First-principles data

Crystal & Space group & Case & Method & Bulk modulus [GPa] & lab value \\
\hline
Al$_5$NbTi$_2$ & P4/mmm & - & r²SCAN & 125 & - \\
Al$_3$InAs$_4$ & R3m & - & GGA-PBEsol & 67 & - \\
Ga$_3$P$_2$As & P3m1 & - & PET-OMAD-S (machine-learned potential) & 73 & - \\
epsilon-titanium(II) hydride & - & at p = 3 GPa & PET-OMAD-S (machine-learned potential) & 160 & TiH2 (I4/mmm): bulk modulus 142 GPa (powder, synchrotron X-ray diffraction to 90 GPa) \\
platinum & - & - & r²SCAN & 273 & bulk modulus 278 GPa (compressibility) \\
HfTaVC2 & R3m & - & PET-OMAD-S (machine-learned potential) & 206 & - \\
ReMoW$_2$B$_4$ & Pmm2 & - & r²SCAN & 347 & - \\
Ga27As26N & F-43m & - & r²SCAN & 74 & - \\